Calculated properties

compound  space group  system  theory  remark  result  measured
Ag2InBS4  I-4  -  GGA-PBEsol  -  hole mass (harmonic mean over directions) 0.708 m_e; shear modulus (Hill average) 19.87 GPa; Young's modulus (Hill average) 55.00 GPa; elastic constant C11 100.8 GPa; elastic constant C12 68.76 GPa  -
Mg4Pt7Ga6  Im-3m  -  r²SCAN  -  electrons per atom (filled shells, Pt 5d) 9.1; band centre from the Fermi level (filled shells, Pt 5d) -3.48 eV; electrons per atom (filled shells, Ga 4s) 1.3; band centre from the Fermi level (filled shells, Ga 4s) -6.76 eV; electrons per atom (filled shells, Ga 4p) 2.5; band centre from the Fermi level (filled shells, Ga 4p) -3.56 eV  -
SrAgPd$_{2}$Ga  I$\bar{4}$m2, No. 119  -  r²SCAN  -  formation energy -0.47 eV/atom  -
Sb$_{2}$Se$_{2}$Te  R$\bar{3}$m, No. 166  pressure: 2 GPa  MACE-MPA-0+D3(BJ) (machine-learned potential)  -  volume 26.7 Å³/atom  Sb2Se2Te (R3m) at ambient pressure: volume 28.79 Å³/atom (diffraction)
I$\bar{4}$2m Ag$_{2}$ZnSnS$_{4}$ (103) with a P2$_{1}$2$_{1}$2 Pd$_{7}$Se$_{4}$ (100) overlayer  -  -  r2SCAN+rVV10  this method failed a lab check: work of separation  work of separation 1.50 J/m²  -
DyFe2Al  P-3m1  -  r²SCAN  -  density 7.50 g/cm³; energy above competing phases 62 meV/atom; states at Fermi level 0.54 per eV per atom  -
CoMn$_{2}$O$_{6}$  P$\bar{3}$1m, No. 162  -  r2SCAN with spin–orbit coupling  -  orbital moments (spins along c, Co) 0.016 μB; orbital moments (spins along c, Mn) -0.016 μB; orbital moments (spins along [1 −1 0], Co) 0.054 μB; orbital moments (spins along [1 −1 0], Mn) -0.014 μB  -
Sr$_{2}$FeCrO$_{6}$  P1, No. 1  -  r2SCAN+U  -  elastic constant (C45) 1.7 GPa; elastic constant (C46) 5.7 GPa; elastic constant (C56) 11.2 GPa  -